{"compound": "Cs2 Ge1 O1 S1 Se1", "space_group": "C2/m", "method": "HSE", "calculated band-gap energy [eV]": 3.61}
{"compound": "O6 Te1 Y2", "space_group": "P321", "method": "r²SCAN", "stabilization energy due to electron self-trapping [eV]": 1.01, "energy of the self-trapped electron level below the conduction band edge [eV]": 2.51, "electron self-trapping energy at a metal or metalloid site [eV]": 1.01}
{"compound": "Cl5 Co1 Mg1 Rb1", "space_group": "C2/c", "method": "HSE", "maximum absolute local magnetic moment on Co (atomic-sphere integration) [μB]": 2.61}
{"compound": "Br2 Cl1 Tl1", "space_group": "P1", "method": "PET-MAD-S 1.6+D3(BJ) (machine-learned potential)", "frequency of the lowest Γ-point optical mode (negative values denote imaginary frequencies) [cm-1]": 35.48}
{"compound": "CdCl2-type CoCl2", "method": "rev-vdW-DF2", "elastic constant C44 [GPa]": 6.40, "highest spin moment of any atom [μB]": 2.481, "ν_VRH": 0.320, "measured": "ordered moment = 3.1 μB (rhombohedral, for Co, neutron diffraction)"}
{"compound": "Re7 Ta2", "space_group": "P-3m1", "method": "GGA-PBEsol", "frequency of the lowest Γ-point optical mode (negative values denote imaginary frequencies) [cm-1]": 75.46}
{"compound": "Cu1 In3 Se5", "space_group": "P1", "method": "r2SCAN+rVV10 and r2SCAN", "electron Fröhlich coupling constant": 0.253, "polaronic binding energy of a conduction electron [meV]": 5.8, "polaron effective mass m*_p (electron) [m0]": 0.10, "Fröhlich coupling constant α for holes": 0.635, "polaronic binding energy of a hole [meV]": 15, "effective longitudinal optical phonon frequency [meV]": 23}
{"compound": "R-Nb2O5", "space_group": "C2/m", "system": "uniaxial strain ε = -1% along [010]", "method": "TM", "calculated band-gap energy [eV]": 2.48, "measured": "unstrained Nb2O5 (amorphous): band gap = 3.4 eV"}
{"compound": "Cl6 In2 Pa1", "space_group": "P2_1/c", "method": "r2SCAN+rVV10", "In 5s electron count per atom (filled states)": 1.9, "centroid of the occupied In 5s PDOS (E_VBM = 0) [eV]": -3.46, "In 5p electron count per atom (filled states)": 0.7, "Pa 6d electron count per atom (filled states)": 2.2, "Pa 5f electron count per atom (filled states)": 1.8, "centroid of the occupied Pa 5f PDOS (E_VBM = 0) [eV]": -1.66}
{"compound": "RbK4AuSb2", "space_group": "R-3m", "method": "GGA-PBEsol", "remark": "doubtful", "static k value": 14.5}
{"compound": "triclinic Gd2Si2O7", "method": "HSE", "calculated smallest direct gap [eV]": 6.50}
{"compound": "Hf1 Ni4 Zn8", "space_group": "I4/mmm", "method": "r²SCAN", "N(E_F) including spin-orbit coupling [per eV per atom]": 0.48, "cohesion energy calculated with SO coupling [eV atom⁻¹]": 3.02}
{"compound": "Hf1 Ni2 Zr1", "space_group": "Amm2", "method": "r²SCAN", "average vacancy-set energy [eV]": 2.26}
{"compound": "Ca2 Mg1 Zn1", "space_group": "P4/mmm", "method": "r²SCAN", "spectral reflectance R(λ) at 450 nm [%]": 61, "spectral reflectance R(λ) at 550 nm [%]": 58, "spectral reflectance R(λ) at 633 nm [%]": 60, "spectral reflectance R(λ) at 650 nm [%]": 61}
{"compound": "Ba3In2I8", "space_group": "C2/m", "method": "r2SCAN+rVV10", "shortest In–I distance [Å]": 3.24, "shortest Ba–I distance [Å]": 3.41}
{"compound": "Bi1 O6 Ta1 Zr1", "space_group": "P-31c", "method": "r²SCAN", "DOS effective mass m_d* of the conduction band [m0]": 2.1, "conduction band effective density of states N_c at 300 K [per cm³]": 7.8e+19, "energy separation between the two lowest conduction bands [eV]": 0.23, "valence-band hole effective mass [m0]": 0.59, "hole density-of-states effective mass [m0]": 0.58, "effective density of states at the valence band edge at 300 K [per cm³]": 1.1e+19}
{"compound": "Pd2 Si1", "space_group": "P31m", "system": "W_{Pd} (4-fold site), 1 of 18 replaced", "method": "r2SCAN+SOC", "substitution energy [eV]": 3.10}
{"compound": "Ag1 F6 Rh1 Zn1", "space_group": "P-31c", "system": "electron transport", "method": "HSE06 with spin–orbit coupling", "remark": "The electrons are so heavy that they may hop rather than move in bands, which the calculation assumes", "Seebeck coefficient at 300 K and a carrier concentration of 1e+18 cm⁻³ [μV/K]": -779, "Seebeck coefficient at 300 K and a carrier concentration of 1e+19 cm⁻³ [μV/K]": -581, "Seebeck coefficient at 300 K and a carrier concentration of 1e+20 cm⁻³ [μV/K]": -383, "Seebeck coefficient at 300 K and a carrier concentration of 1e+21 cm⁻³ [μV/K]": -187}
{"compound": "Fe2Co3Pd4", "space_group": "C2/m", "method": "GGA-PBEsol", "mean distance between the palladium site and the 12 closest atoms [Å]": 2.625}
{"compound": "Ca3 Li1 O6 Os1", "space_group": "R-3c", "method": "optB88-vdW", "unit-cell parameter a [Å]": 9.268, "lattice parameter c [Å]": 10.762, "measured": "a = 9.274, c = 10.78 Å (290 K, diffraction)"}
{"compound": "Al3 As2 N1", "space_group": "I-4m2", "method": "r²SCAN", "frequency of the lowest Γ-point optical mode (negative values denote imaginary frequencies) [cm-1]": 95.33, "lattice thermal conductivity at 300 K, averaged over x, y and z [W m⁻¹ K⁻¹]": 23.41, "lattice contribution to the thermal conductivity normal to the c axis at 300 K [W m⁻¹ K⁻¹]": 26.28, "orientation-averaged phonon thermal conductivity at 300 K for isotopically pure material [W m⁻¹ K⁻¹]": 23.41}
{"compound": "O9 P2 Te2", "space_group": "Cc", "method": "HSE", "calculated smallest direct gap [eV]": 5.07, "calculated band gap including spin-orbit coupling [eV]": 4.91, "mass density [g cm⁻³]": 4.40, "energy above the convex hull of competing phases [meV/atom]": -14, "measured": "band gap = 4.3 eV"}
{"compound": "N4 Sr1 Zn1 Zr2", "space_group": "Cmcm", "method": "r²SCAN", "ΔH_f [eV atom⁻¹]": -1.39}
{"compound": "Ca4 Pb1 Te5", "space_group": "I4/mmm", "system": "sheared by +1.8% between the [100] and [001] axes", "method": "GGA-PBEsol", "frequency of the lowest Γ-point optical mode (negative values denote imaginary frequencies) [cm-1]": 26.92}
{"compound": "F2 I1 K1 Pb1", "space_group": "Cmcm", "method": "r2SCAN shifted to the HSE06 gap", "absorption threshold for vertical transitions at α = 1 μm⁻¹ [eV]": 4.58, "calculated onset energy in excess of the band gap E_g [eV]": 0.42, "absorption threshold for vertical transitions at α = 10 μm⁻¹ [eV]": 4.68, "optical absorption coefficient for vertical transitions at a wavelength of 589 nm [per μm]": 0.00, "ideal solar cell efficiency for a 0.5 μm thick absorber with direct absorption only [%]": 0.0}
{"compound": "C1 Co1 Li2 Na1 O7 P1", "space_group": "P2_1", "method": "r2SCAN+U", "DOS effective mass m_d* of the conduction band [m0]": 30, "conduction band effective density of states N_c at 300 K [per cm³]": 4e+21, "spacing of the two lowest conduction bands in the spin channel of the CBM [eV]": 0.00, "valence-band hole effective mass [m0]": 37, "hole density-of-states effective mass [m0]": 15, "effective density of states at the valence band edge at 300 K [per cm³]": 1.5e+21}
{"compound": "Nb2 P1 S10", "space_group": "P2_12_12", "system": "O_{S}, Wyckoff 4c, x = 0.19, y = 0.72, z = 0.07, in the chemical potential limit that most favors the defect", "method": "r2SCAN+rVV10 with HSE06 band edges", "formation energy (charge 0, Fermi level at VBM) [eV]": 0.60, "formation energy (charge -1, Fermi level at VBM) [eV]": 1.99, "formation energy (charge -2, Fermi level at VBM) [eV]": 3.17}
{"compound": "O3 Pb1 Zr1", "space_group": "Cm", "method": "r²SCAN", "optical dielectric constant": 5.51, "n": 2.35, "optical anisotropy Δn": 0.060, "reflectance R (hν < E_g)": 0.162, "high-frequency polarizability α_∞ [Å³ per formula unit]": 10.5, "highest LO frequency of the IR-active modes [cm-1]": 760, "measured": "O3 Pb1 Zr1 (Pbam): electronic permittivity = 4.8, refractive index = 2.2 (at 589 nm, greatest principal value)"}
{"compound": "P6/mmm HfB2(0001) on P-62m SrP(10-10)", "method": "r2SCAN+rVV10 with HSE06 band edges", "remark": "this method failed a lab check: a barrier's change between two metals on one substrate", "barrier height Φ_Bn [eV]": 0.21, "barrier height Φ_Bp [eV]": 0.93}
{"compound": "Ba5 O2 P2", "space_group": "Ima2", "system": "electron transport", "method": "HSE06 with spin–orbit coupling", "Seebeck coefficient at 600 K and a carrier concentration of 1e+18 cm⁻³ [μV/K]": -476, "Seebeck coefficient at 600 K and a carrier concentration of 1e+19 cm⁻³ [μV/K]": -284, "Seebeck coefficient at 600 K and a carrier concentration of 1e+20 cm⁻³ [μV/K]": -140, "Seebeck coefficient at 600 K and a carrier concentration of 1e+21 cm⁻³ [μV/K]": -57}
{"compound": "Ag2 Hg1 S1 Sn1 Te3", "space_group": "Cm", "system": "Fe_{Sn}", "method": "DD-RSH-CAM", "remark": "further charges may be stable", "trap level E_t − E_v (-/2-) [eV]": 0.55, "trap depth E_c − E_t (-/2-) [eV]": 0.09}
{"compound": "Hf5Fe4Ru", "space_group": "P4/mmm", "method": "r²SCAN", "Néel temperature [K]": 355, "magnetic ordering temperature in the mean-field approximation [K]": 447, "Weiss temperature [K]": 130}